Ba₃CaTe₂O₉ [P3̄m1] by r2SCAN meta-GGA => energy above hull 96 meV/atom, cohesive energy 4.91 eV/atom, states at Fermi level 0.01 per eV per atom, unenhanced Sommerfeld coefficient 0.3 mJ/(mol K²), density 6.14 g/cm³, formation energy with spin-orbit coupling -2.347 eV/atom
NiSe₂ (nickel diselenide) [P3̄m1] by r2SCAN+rVV10 => energy above hull 5 meV/atom, cohesive energy 3.78 eV/atom, states at Fermi level 0.43 per eV per atom, unenhanced Sommerfeld coefficient 3.06 mJ/(mol K²), density 6.64 g/cm³; vs observed: NiSe2 (Pa-3): Sommerfeld coefficient 8.49 mJ/(mol K²) (by heat capacity); NiSe2 (pyrite, Pa-3): density 6.792 g/cm³ (powder, X-ray)
La₂PtZn₃ [Pmm2] by r2SCAN meta-GGA => energy above hull 17 meV/atom, cohesive energy 3.66 eV/atom, states at Fermi level 0.65 per eV per atom, unenhanced Sommerfeld coefficient 9.18 mJ/(mol K²), density 8.16 g/cm³, formation energy with spin-orbit coupling -0.662 eV/atom
Sr₂PdPtIn₄ [Amm2] by r2SCAN meta-GGA => energy above hull 2 meV/atom, cohesive energy 3.62 eV/atom, states at Fermi level 0.41 per eV per atom, unenhanced Sommerfeld coefficient 7.84 mJ/(mol K²), density 7.89 g/cm³, formation energy with spin-orbit coupling -0.739 eV/atom